Crystal; Symmetry; System; Method; Result; lab value
PbMgLi2; Fm-3m, No. 225; -; DFT (PBEsol); "frequency of the lowest Γ-point optical mode (negative values denote imaginary frequencies) 131.7 cm⁻¹; mean linear thermal expansivity at 300 K 32.82 ppm/°C; heat-capacity-weighted average of the mode Grüneisen parameters at 300 K 1.611; isobaric heat capacity at 300 K 95.24 J/(mol K); standard entropy at 298.15 K 131.44 J/(mol K)"; -
chalcopyrite GaCuS2; I-42d, No. 122; -; PET-OMAD-S (machine-learned potential); "frequency of the lowest Γ-point optical mode (negative values denote imaginary frequencies) 78.09 cm⁻¹; mean linear thermal expansivity at 300 K 7.683 ppm/°C; heat-capacity-weighted average of the mode Grüneisen parameters at 300 K 0.939; isobaric heat capacity at 300 K 90.40 J/(mol K); standard entropy at 298.15 K 119.84 J/(mol K)"; linear thermal expansion coefficient = 8 10⁻⁶/K (chalcopyrite, 295 K, X-ray diffraction), heat capacity = 89.2 J/(mol K) (single crystal)
ordered RuGe0.25Si0.75; R3, No. 146; -; DFT (PBEsol); "frequency of the lowest Γ-point optical mode (negative values denote imaginary frequencies) 148.3 cm⁻¹; mean linear thermal expansivity at 300 K 5.719 ppm/°C; heat-capacity-weighted average of the mode Grüneisen parameters at 300 K 1.378; isobaric heat capacity at 300 K 44.10 J/(mol K); standard entropy at 298.15 K 47.88 J/(mol K)"; -
gamma AlTi; -; 8 GPa; PET-OMAD-S (machine-learned potential); "frequency of the lowest Γ-point optical mode (negative values denote imaginary frequencies) 293.1 cm⁻¹; mean linear thermal expansivity at 300 K 8.493 ppm/°C; heat-capacity-weighted average of the mode Grüneisen parameters at 300 K 1.416; isobaric heat capacity at 300 K 43.98 J/(mol K); standard entropy at 298.15 K 44.06 J/(mol K)"; "AlTi (δ) at ambient pressure: standard entropy = 52.3 J/(mol K) (298 K); AlTi (γ, P4/mmm) at ambient pressure: linear thermal expansion coefficient = 11 10⁻⁶/K (polycrystal, 300 K)"
BaCu2Se2; I4/mmm; -; PET-OMAD-S (machine-learned potential); "frequency of the lowest Γ-point optical mode (negative values denote imaginary frequencies) 57.44 cm⁻¹; mean linear thermal expansivity at 300 K 29.39 ppm/°C; basal-plane linear expansion coefficient α⊥ at 300 K 46.34 ppm/°C; linear thermal expansion coefficient parallel to the c axis at 300 K -4.525 ppm/°C; heat-capacity-weighted average of the mode Grüneisen parameters at 300 K 2.691; isobaric heat capacity at 300 K 130.10 J/(mol K)"; BaCu2Se2 (Pnma): Grüneisen parameter = 2.03 (295 K, heat capacity with expansion and bulk modulus from synchrotron XRD)
CuAu-ordered Ga0.5In0.5Sb; -; -; DFT (PBEsol); "frequency of the lowest Γ-point optical mode (negative values denote imaginary frequencies) 41.76 cm⁻¹; mean linear thermal expansivity at 300 K 5.866 ppm/°C; heat-capacity-weighted average of the mode Grüneisen parameters at 300 K 0.646; isobaric heat capacity at 300 K 48.20 J/(mol K); standard entropy at 298.15 K 83.78 J/(mol K)"; -
CuAu-ordered Al0.5Ga0.5As; P-4m2, No. 115; -; PET-OMAD-S (machine-learned potential); "frequency of the lowest Γ-point optical mode (negative values denote imaginary frequencies) 78.87 cm⁻¹; mean linear thermal expansivity at 300 K 4.860 ppm/°C; heat-capacity-weighted average of the mode Grüneisen parameters at 300 K 0.574; isobaric heat capacity at 300 K 45.64 J/(mol K); standard entropy at 298.15 K 62.32 J/(mol K)"; -
C54 TiSi2; Fddd, No. 70; 8 GPa; DFT (PBEsol); "frequency of the lowest Γ-point optical mode (negative values denote imaginary frequencies) 201.7 cm⁻¹; mean linear thermal expansivity at 300 K 7.050 ppm/°C; heat-capacity-weighted average of the mode Grüneisen parameters at 300 K 1.470; isobaric heat capacity at 300 K 63.78 J/(mol K); standard entropy at 298.15 K 56.85 J/(mol K)"; "TiSi2 (Fddd) at ambient pressure: heat capacity = 65.5 J/(mol K) (298.15 K); TiSi2 (orthorhombic, Fddd) at ambient pressure: linear thermal expansion coefficient = 10.4 10⁻⁶/K, standard entropy = 61.1 J/(mol K) (298 K)"
Rh2CaSi2; I4/mmm, No. 139; -; PET-OMAD-S (machine-learned potential); "frequency of the lowest Γ-point optical mode (negative values denote imaginary frequencies) 165.4 cm⁻¹; mean linear thermal expansivity at 300 K 9.135 ppm/°C; heat-capacity-weighted average of the mode Grüneisen parameters at 300 K 1.503; isobaric heat capacity at 300 K 112.10 J/(mol K); standard entropy at 298.15 K 129.40 J/(mol K)"; -
SnKP; P6_3mc, No. 186; -; DFT (PBEsol); "frequency of the lowest Γ-point optical mode (negative values denote imaginary frequencies) 40.99 cm⁻¹; mean linear thermal expansivity at 300 K 15.88 ppm/°C; basal-plane linear expansion coefficient α⊥ at 300 K 10.49 ppm/°C; linear thermal expansion coefficient parallel to the c axis at 300 K 26.66 ppm/°C; heat-capacity-weighted average of the mode Grüneisen parameters at 300 K 1.079; isobaric heat capacity at 300 K 71.70 J/(mol K)"; -
Heusler AlRu2Ti; Fm-3m, No. 225; -; DFT (PBEsol); "frequency of the lowest Γ-point optical mode (negative values denote imaginary frequencies) 191.8 cm⁻¹; mean linear thermal expansivity at 300 K 7.063 ppm/°C; heat-capacity-weighted average of the mode Grüneisen parameters at 300 K 1.730; isobaric heat capacity at 300 K 93.28 J/(mol K); standard entropy at 298.15 K 105.60 J/(mol K)"; -
Al2PdLi; Fm-3m, No. 225; -; PET-OMAD-S (machine-learned potential); "frequency of the lowest Γ-point optical mode (negative values denote imaginary frequencies) 192.2 cm⁻¹; mean linear thermal expansivity at 300 K 14.85 ppm/°C; heat-capacity-weighted average of the mode Grüneisen parameters at 300 K 1.754; isobaric heat capacity at 300 K 88.92 J/(mol K); standard entropy at 298.15 K 100.08 J/(mol K)"; -
SnGaSrH; P3m1, No. 156; -; PET-OMAD-S (machine-learned potential); "frequency of the lowest Γ-point optical mode (negative values denote imaginary frequencies) 106.8 cm⁻¹; mean linear thermal expansivity at 300 K 17.86 ppm/°C; basal-plane linear expansion coefficient α⊥ at 300 K 14.10 ppm/°C; linear thermal expansion coefficient parallel to the c axis at 300 K 25.37 ppm/°C; heat-capacity-weighted average of the mode Grüneisen parameters at 300 K 1.319; isobaric heat capacity at 300 K 82.16 J/(mol K)"; -
LiTiO2; I41/amd; -; DFT (PBEsol); "frequency of the lowest Γ-point optical mode (negative values denote imaginary frequencies) 224.3 cm⁻¹; mean linear thermal expansivity at 300 K 11.42 ppm/°C; heat-capacity-weighted average of the mode Grüneisen parameters at 300 K 1.698; isobaric heat capacity at 300 K 76.16 J/(mol K); standard entropy at 298.15 K 57.36 J/(mol K)"; -
L12 Co3Ta; -; -; DFT (PBEsol); "frequency of the lowest Γ-point optical mode (negative values denote imaginary frequencies) 172.4 cm⁻¹; mean linear thermal expansivity at 300 K 7.891 ppm/°C; heat-capacity-weighted average of the mode Grüneisen parameters at 300 K 1.903; isobaric heat capacity at 300 K 95.84 J/(mol K); standard entropy at 298.15 K 113.08 J/(mol K)"; -
cubic SrF2; Fm-3m, No. 225; -; PET-OMAD-S (machine-learned potential); "frequency of the lowest Γ-point optical mode (negative values denote imaginary frequencies) 212.5 cm⁻¹; mean linear thermal expansivity at 300 K 18.93 ppm/°C; heat-capacity-weighted average of the mode Grüneisen parameters at 300 K 1.762; isobaric heat capacity at 300 K 70.20 J/(mol K); standard entropy at 298.15 K 82.92 J/(mol K)"; linear thermal expansion coefficient = 18 10⁻⁶/K (fluorite, 300 K), Grüneisen parameter = 1.62 (CaF2 structure, thermodynamic), heat capacity = 69.99 J/(mol K) (298.15 K, evaluated compilation), standard entropy = 82.13 J/(mol K) (298 K)
delafossite CuYO2; R-3m, No. 166; -; PET-OMAD-S (machine-learned potential); "frequency of the lowest Γ-point optical mode (negative values denote imaginary frequencies) 139.1 cm⁻¹; mean linear thermal expansivity at 300 K 2.691 ppm/°C; basal-plane linear expansion coefficient α⊥ at 300 K -1.869 ppm/°C; linear thermal expansion coefficient parallel to the c axis at 300 K 11.81 ppm/°C; heat-capacity-weighted average of the mode Grüneisen parameters at 300 K 0.433; isobaric heat capacity at 300 K 81.28 J/(mol K)"; -
Pb3La; Pm-3m, No. 221; -; DFT (PBEsol); "frequency of the lowest Γ-point optical mode (negative values denote imaginary frequencies) 58.95 cm⁻¹; mean linear thermal expansivity at 300 K 17.48 ppm/°C; heat-capacity-weighted average of the mode Grüneisen parameters at 300 K 2.017; isobaric heat capacity at 300 K 103.68 J/(mol K); standard entropy at 298.15 K 216.16 J/(mol K)"; linear thermal expansion coefficient = 17.7 10⁻⁶/K (298 K, thermal expansion measured between 77 and 900 K)
AlB2-type ZrB2; P6/mmm, No. 191; -; DFT (PBE); "frequency of the lowest Γ-point optical mode (negative values denote imaginary frequencies) 448.7 cm⁻¹; mean linear thermal expansivity at 300 K 4.991 ppm/°C; basal-plane linear expansion coefficient α⊥ at 300 K 4.382 ppm/°C; linear thermal expansion coefficient parallel to the c axis at 300 K 6.208 ppm/°C; heat-capacity-weighted average of the mode Grüneisen parameters at 300 K 1.362; isobaric heat capacity at 300 K 49.05 J/(mol K)"; linear thermal expansion coefficient = 5.9 10⁻⁶/K (AlB2 type (C32), ceramic), linear thermal expansion coefficient = 6.8 10⁻⁶/K (hexagonal, in the basal plane, 298 to 1273 K), linear thermal expansion coefficient = 5.9 10⁻⁶/K (hexagonal, along c, 298 to 1273 K), heat capacity = 48.24 J/(mol K) (298.15 K, adiabatic calorimetry)
pyrite-type MgTe2; -; -; DFT (PBEsol); "frequency of the lowest Γ-point optical mode (negative values denote imaginary frequencies) 52.91 cm⁻¹; mean linear thermal expansivity at 300 K 13.12 ppm/°C; heat-capacity-weighted average of the mode Grüneisen parameters at 300 K 1.206; isobaric heat capacity at 300 K 72.75 J/(mol K); standard entropy at 298.15 K 122.01 J/(mol K)"; -
ordered Sn0.125Si0.875; R3m, No. 160; -; PET-OMAD-S (machine-learned potential); "frequency of the lowest Γ-point optical mode (negative values denote imaginary frequencies) 49.28 cm⁻¹; mean linear thermal expansivity at 300 K 1.886 ppm/°C; heat-capacity-weighted average of the mode Grüneisen parameters at 300 K 0.276; isobaric heat capacity at 300 K 20.85 J/(mol K); standard entropy at 298.15 K 23.22 J/(mol K)"; -
cubic Ca2Ge; -; -; DFT (PBEsol); "frequency of the lowest Γ-point optical mode (negative values denote imaginary frequencies) 159.9 cm⁻¹; mean linear thermal expansivity at 300 K 14.59 ppm/°C; heat-capacity-weighted average of the mode Grüneisen parameters at 300 K 1.243; isobaric heat capacity at 300 K 72.87 J/(mol K); standard entropy at 298.15 K 108.00 J/(mol K)"; -
InAlN2; I-42d; -; PET-OMAD-S (machine-learned potential); "frequency of the lowest Γ-point optical mode (negative values denote imaginary frequencies) 134.6 cm⁻¹; mean linear thermal expansivity at 300 K 2.944 ppm/°C; heat-capacity-weighted average of the mode Grüneisen parameters at 300 K 0.623; isobaric heat capacity at 300 K 70.84 J/(mol K); standard entropy at 298.15 K 68.40 J/(mol K)"; -
Ag3Sb; Pmm2, No. 25; -; DFT (PBEsol); "frequency of the lowest Γ-point optical mode (negative values denote imaginary frequencies) 58.69 cm⁻¹; mean linear thermal expansivity at 300 K 23.00 ppm/°C; heat-capacity-weighted average of the mode Grüneisen parameters at 300 K 3.027; isobaric heat capacity at 300 K 105.04 J/(mol K); standard entropy at 298.15 K 194.80 J/(mol K)"; "standard entropy = 195.9 J/(mol K) (298.15 K, solid-state galvanic cell); Ag3Sb (phase not stated): heat capacity = 101.7 J/(mol K) (298 K)"